| Compound | Symmetry | Method | Remark | Formation energy per atom [eV per atom] | measured |
|---|---|---|---|---|---|
| In2Al3AsBi4 | #160 | HSE06 hybrid DFT | - | -0.1 | - |
| LuAuSnS3 | Cmcm | PET-OMat-S (machine-learned potential) | - | -1.0 | - |
| Hf2ZrO | #9 | HSE06 hybrid DFT | - | -1.4 | - |
| Ba6Y2Co4O15 | #13 | r2SCAN+U | - | -2.6 | - |
| AlGa3Sb2As2 | #160 | r2SCAN+D3(BJ) | doubtful: it includes the strain energy of another functional's geometry | -0.3 | - |
| PS3 | #5 | r2SCAN+rVV10 | - | -0.1 | - |
| NiCu3Al | #160 | SevenNet-l3i5 (machine-learned potential) | - | 0.0 | - |
| Mn2CrSbS6 | #24 | r2SCAN+rVV10 | - | -0.7 | - |
| Sr2Cu2In | #71 | PET-OMat-S (machine-learned potential) | - | -0.2 | - |
| C14 ZrAl2 | P63/mmc | PET-OMATPES (a learned potential that was trained on r2SCAN), at its own relaxed structure and not DFT's | - | -0.6 | formation enthalpy = -147 kJ/mol (298.15 K, value recommended from a review of earlier thermodynamic measurements) |
| monoclinic Bi3FeMo2O12 | - | DFT (PBE) | - | -1.6 | - |
| W3MoSi8 | #65 | DFT (PBEsol) | - | -0.5 | - |
| HfTiCu | #129 | PET-OMat-S (machine-learned potential) | - | -0.1 | - |
| Cs3AcF7 | Cm | r2SCAN meta-GGA | - | -3.2 | - |
| CuNi2Se3 | #11 | r2SCAN+rVV10 | - | -0.2 | - |
| SrLaMgTaO6 | Pc | r2SCAN meta-GGA | - | -3.4 | - |
| CrMn3P4 | Pm | r2SCAN meta-GGA | - | -0.5 | - |
| Ba4CaMg | P4/mmm | r2SCAN meta-GGA | - | 0.0 | - |
| AlSiTe3 | P-31m | r2SCAN+SOC | doubtful: it includes the strain energy of another functional's geometry | -0.3 | - |
| MgAg2ZrSe4 | #82 | PET-OMat-S (machine-learned potential) | - | -0.8 | - |
| AlScZr2 | #99 | AM05 | - | -0.2 | - |
| Pd15Cu4In | #123 | r2SCAN meta-GGA | - | -0.1 | - |
| Mg2ScTiRh2Pt2 | #111 | r2SCAN meta-GGA | - | -0.9 | - |
| CsCl-type ScIr | - | BEEF-vdW | - | -1.0 | formation enthalpy = -180 kJ/mol, or -0.93 eV per atom (by direct synthesis calorimetry) |